r2SCAN+rVV10 run on monoclinic Ag₂Br₃ (space group C2/m) finished: volume = 26.0 Å³ per atom
PET-OMat-S (machine-learned potential) run on rhombohedral Cs₄BeSb₂ (space group R3̄m) finished: volume = 51.9 Å³ per atom
DFT (r2SCAN) run on orthorhombic La₃NiSi₂ (space group Pnma) finished: volume = 25.7 Å³ per atom
DFT (r2SCAN) run on cubic ScPdCuAl (space group F4̄3m) finished: volume = 15.4 Å³ per atom
DFT (r2SCAN) run on trigonal Y₂WO₆ (space group P321) finished: volume = 13.3 Å³ per atom; vs experiment: Y2WO6 (P212121): volume 13.01 Å³/atom (diffraction)
DFT (r2SCAN) run on Pd2NiSn4 (space group R-3m), +4.5% uniaxial strain along [1-100] finished: volume = 20.4 Å³ per atom
hybrid DFT (HSE06) run on tetragonal ordered Ga₀.₅Al₀.₅P (space group I4̄2d) finished: volume = 20.5 Å³ per atom
r2SCAN+rVV10 run on TlCuSbBr6 (space group C2) finished: volume = 32.8 Å³ per atom